We ran HSE06+SOC on holes in the valence band of Ba2GeS2Te2 (P21/m) and found that its maximum power factor divided by relaxation time at 300 K is 3.3 ×10¹⁰ W/(m K² s), its maximum power factor divided by relaxation time at 600 K is 8.6 ×10¹⁰ W/(m K² s) and its maximum power factor divided by relaxation time at 900 K is 13 ×10¹⁰ W/(m K² s). When CrO2Pd delafossite is calculated with r2SCAN+D4, the Cr spin magnetic moment m_s is 2.37 Bohr magnetons. Measurements on it find an ordered moment of 2.2 μB (delafossite, single crystal, for Cr, 2 K, single-crystal neutron diffraction). We ran PET-MAD, on structures that it relaxed and DFT didn't on Co8Ir15Zn9(0001) surface (P3m1) (remark: on the Ir3Zn side of (0001), next to Ir and Zn) and found that its co-adsorption energy of neighbouring N2 fragments from a machine-learning interatomic potential at its own optimised geometries is 1.59 eV. When beta-CNb2 is calculated with MACE-MPA-0 (machine-learned potential), the formation energy per atom is -0.5 eV atom⁻¹. Experimentally, CNb2 (α, orthorhombic) has a formation enthalpy of -191.5 kJ/mol. When ScHf3 (P63/mmc) is calculated with DFT (r2SCAN), the ε′(633 nm) is 6.3 and the imaginary part of the dielectric constant at a wavelength of 633 nm is 20. When Mg6PtAu2 (Immm) is calculated with DFT (r2SCAN), the free-carrier plasma frequency is 6.34 eV, the root-mean-square Fermi velocity is 9.04 ×10⁵ m/s, the bulk resistivity × electron mean free path is 12.0 ×10⁻¹⁶ Ω m², the minimum plasma energy ħω_p is 6.25 eV, the maximum plasma frequency is 6.40 eV and the ρλ product along the best axis is 11.7 ×10⁻¹⁶ Ω m². When CH2N4 (P1) is calculated with r2SCAN+rVV10, the formation energy per atom is 0.2 eV atom⁻¹. In the lab, it shows a formation enthalpy of 237.1 kJ/mol (quoted from the NIST WebBook). We ran DFT (r2SCAN) on AgBHf (Cmcm) and found that its K_0 is 169 GPa. We ran r2SCAN with HSE06 band edges on the crystalline Zr3AlC4–ZrO2 interface (remark: a learned potential made the glass; doubtful) and found that its φ_Bp is 4.205 eV. When C2/m TaAs2(100) on F-43m SiC(110) is calculated with r2SCAN+rVV10, the minimum interfacial distance is 2.02 angstrom and the interfacial dipole is -0.13 eV. When ReH7C2O5 (P-1) is calculated with r2SCAN+rVV10, the elastic stiffness constant C45 is 0.1 GPa, the elastic stiffness constant C46 is 1.4 GPa and the elastic stiffness constant C56 is 0.4 GPa. We ran DFT (r2SCAN) on VWIr6 (P4/mmm) and found that its resistivity–mean free path product along the worst axis is 10.8 ×10⁻¹⁶ Ω m². When MoTi2Zn (Fm-3m) is calculated with DFT (r2SCAN), the R(450 nm) is 56 %, the R(550 nm) is 53 %, the R(633 nm) is 63 % and the R(650 nm) is 65 %. When conduction electrons in Ag2BaGeSTe3 (P1) is calculated with HSE06+SOC, the maximum power factor divided by relaxation time at 300 K is 4.1 ×10¹⁰ W/(m K² s), the maximum power factor divided by relaxation time at 600 K is 11 ×10¹⁰ W/(m K² s) and the maximum power factor divided by relaxation time at 900 K is 17 ×10¹⁰ W/(m K² s). We ran AM05 on Ba2BiBrCa2Te2 (I4/mmm) and found that its average volume per atom is 38 A^3/atom. When silicon-site phosphorus (P_Si) in hexagonal Si2W (P6222) (1-in-18 replacement) is calculated with rev-vdW-DF2, the calculated gap between the highest occupied and lowest unoccupied levels is 0.000 eV.